compound & functional & shear modulus [GPa] & E [GPa] & transverse contraction ratio & mass per unit volume [g/cc] & bulk modulus [GPa] & universal anisotropy index A^U & measured \\
\hline
orthorhombic Sb$_2$Se$_3$ & r²SCAN+rVV10 & 14.1 & 35.9 & 0.27 & 5.74 & 24.0 & 2.0 & density = 5.81 g/cm³ (orthorhombic, 298 K), bulk modulus = 30 GPa (powder, pressure-volume equation of state) \\